rocksalt scandium monosulphide by r2SCAN with the coupling to phonons → r2SCAN Sommerfeld coefficient 4.51 mJ/(mol K²); vs measured: Sommerfeld coefficient = 5.16 mJ/(mol K²) (below 9 K, from the specific heat, on a polycrystal)
monoclinic IrRu₃V [P2₁/m] by r2SCAN → energy above the ground-state hull 84 meV/atom, cohesive energy 6.30 eV/atom, DOS at the Fermi level 0.80 per eV per atom, γ_bare 9.40 mJ/(mol K²), D_calc 13.33 g cm⁻³, formation energy with SOC -0.171 eV/atom